Computed values

crystal  symmetry  theory  result  lab value
GaGe4La2Pt3  P-4m2  DFT-r2SCAN  La 5d projected DOS at the Fermi level (states/eV per La atom) 0.48; La 4f projected DOS at the Fermi level (states/eV per La atom) 0.099; Pt 5d projected DOS at the Fermi level (states/eV per Pt atom) 0.20; Ga 4s projected DOS at the Fermi level (states/eV per Ga atom) 0.083; Ga 4p projected DOS at the Fermi level (states/eV per Ga atom) 0.16; Ge 4s projected DOS at the Fermi level (states/eV per Ge atom) 0.053  -
Ir2TiZr  P4/mmm  DFT-r2SCAN  Zr 4d projected DOS at the Fermi level (states/eV per Zr atom) 1.03; Ti 3d projected DOS at the Fermi level (states/eV per Ti atom) 0.57; Ir 5d projected DOS at the Fermi level (states/eV per Ir atom) 0.29  -
CrW3O12  P1  r2SCAN+SOC  thermoelectric power of the undoped crystal at 900 K with density-of-states scattering 583 uV/K  -
Ag2Se2SiTe  Cmc2_1  PET-OMat-S (machine-learned potential)  atomic volume 27.4 A^3/atom  -
AlAs0.375P0.125Sb0.5/GaAs1−xSbx (x = 0.5625) interface, (110) orientation, at the in-plane lattice constant of InP  -  HSE06+SOC  conduction band offset (GaAs0.4375Sb0.5625 relative to AlAs0.375P0.125Sb0.5) -0.251 eV; valence band offset (AlAs0.375P0.125Sb0.5 relative to GaAs0.4375Sb0.5625) -0.587 eV; calculated band gap of AlAs0.375P0.125Sb0.5 1.533 eV; calculated band gap of GaAs0.4375Sb0.5625 0.695 eV  -
Au4LaPd  P-6m2  DFT-r2SCAN  T_c assuming an effective Coulomb repulsion μ* of 0.10 1.4 K; T_c assuming an effective Coulomb repulsion μ* of 0.16 0.67 K  -
CdIn2GeP4  I-42m  evGW@r2SCAN  calculated lowest direct bandgap 1.660 eV  -
Ca3In2Si3O12  Ia-3d  DFT-r2SCAN  atomic volume 11.7 A^3/atom  volume = 11.74 Å³/atom (diffraction)